Calculated properties

## Ia-3 Pr2O3 (110) with a P4_2/mnm ZnF2 (100) overlayer
r2SCAN+rVV10 results
interfacial work of separation: 1.42 J/m2
minimum atom–atom distance between film and substrate: 1.89 Å
interface dipole potential step ΔV: 2.85 eV

## Mg5PdAu6 in Immm
r²SCAN results
N_4d(EF) of Pd in states/(eV·Pd atom): 0.27
N_5d(EF) of Au in states/(eV·Au atom): 0.053

## trigonal La3SeS2 in P-3m1, trigonal
r2SCAN+rVV10 results
modulus of rigidity: 39.8 GPa
elastic modulus (E): 103 GPa
Poisson's ratio: 0.29
calculated density: 5.92 g/cc
hydrostatic bulk modulus: 83.3 GPa
A^U: 2.9

## monoclinic PtSnS4 in C2/m, monoclinic, positive charge carriers (holes)
r2SCAN + SOC results
maximum S²σ/τ at 300 K: 11 ×10¹⁰ W/(m K² s)
maximum S²σ/τ at 600 K: 23 ×10¹⁰ W/(m K² s)
maximum S²σ/τ at 900 K: 35 ×10¹⁰ W/(m K² s)

## orthorhombic CsCdP3O9 in Pnma, orthorhombic, Cs_i, optimal growth conditions for forming the defect
r2SCAN with HSE06 band edges results
remark: further charges may be stable
midgap formation energy: 0.47 eV

## tetragonal TiNbAu4 in P4/mmm, tetragonal
r²SCAN results
ratio of absorption cross-section to particle volume for a small sphere suspended in water at wavelengths of 400 to 700 nm: 21 μm²/μm³
ratio of absorption cross-section to particle volume for a small sphere suspended in water at wavelengths of 700 to 1350 nm: 5.4 μm²/μm³

## monoclinic Ba2Sn2Sb3 in C2/m, monoclinic
HSE06 results
computed energy band gap: 0.00 eV

## monoclinic Zn(TFSI)2 in P2_1/c, monoclinic
r2SCAN+rVV10 results
energy above hull (E_hull): 233 meV/atom
cohesive energy per atom: 4.17 eV/atom
calculated density: 2.72 g/cc

## cubic Li2PdAu in Fm-3m, cubic
r²SCAN results
calculated density: 9.70 g/cc
ΔE vs. competing phases: 11 meV/atom
cohesive energy per atom: 3.16 eV/atom
density of states at the Fermi energy: 0.22 per eV per atom

## InAlO3 in R-3c, rhombohedral, random solid solution
HSE06 results
computed SOC-corrected band gap: 4.12 eV

## hexagonal La3Cu2AgIn3 in P-62m, hexagonal
r²SCAN results
ratio of absorption cross-section to particle volume for a small sphere suspended in water at wavelengths of 400 to 700 nm: 17 μm²/μm³
ratio of absorption cross-section to particle volume for a small sphere suspended in water at wavelengths of 700 to 1350 nm: 4.5 μm²/μm³

## orthorhombic Ti3GeN in Cmcm, orthorhombic
phonons alone in PBEsol, at 300 K results
electron MFP at 300 K: 6.8 nm

## hexagonal LaPt4Zn in P-6m2, hexagonal
r²SCAN results
electronic DOS at the Fermi energy: 0.63 per eV per atom

## cubic La6Pd13Zn4 in Im-3m, cubic
r²SCAN results
real dielectric function ε1(633 nm): -1.8
imaginary permittivity ε″ at 633 nm: 17

## Al2SnSe in I-42d, +3% biaxial strain in the (110) plane
r2SCAN+D3(BJ)-ATM results
remark: without LO-TO splitting
maximum zone-center phonon frequency (no LO-TO splitting): 340 cm-1

## monoclinic YCrF6 in C2/m, monoclinic
HSE06 results
computed smallest valence-to-conduction band separation at the same k-point: 5.80 eV

## orthorhombic Ca2PtO4 in Imma, orthorhombic
HSE06 results
computed energy band gap: 2.72 eV

## trigonal zinc sulfide in P3m1, trigonal
r²SCAN results
incompressibility: 78 GPa
experiment: ZnS (sphalerite, F-43m): bulk modulus 77.1 GPa (298 K, adiabatic)

## NaLiSe in P4/nmm
LDA results
computed minimum direct band gap: 2.490 eV

## orthorhombic Ti6Ru5Ir in Immm, orthorhombic, Sc_Ti (next to 2 Ir and 6 Ru), site fraction 1/12
GGA-PBEsol results
remark: doubtful: it relaxed to a cell whose proportions differ from the given one's by over 8%
mean density of states in a window of roughly ±0.4 eV centred on EF: 0.363 states/eV per atom

## rutile (titanium dioxide)
GFN1-xTB (tight binding) results
volume: 9.3 Å^3/atom
experiment: volume 10.41 Å³/atom (diffraction)

## MgRh4Sn2 in R-3m
r²SCAN results
interband contribution to ε2 at 3 eV: 11
interband contribution to ε2 at 5 eV: 5.4

## Ti2Co2RhIrSi2 in P-4m2
r²SCAN results
Si-site Vzz: 0.22 ×10²¹ V/m²
EFG asymmetry parameter η at the Si site: 0.92

## film of I222 Ag2BaSnSe4 (010) on R-3m KPrS2 (0001)
r2SCAN+rVV10 with HSE06 band edges results
remark: 4f levels left out
valence band discontinuity ΔEv (positive if higher in Ag2BaSnSe4): -0.514 eV
conduction band discontinuity ΔEc (positive if higher in Ag2BaSnSe4): -2.72 eV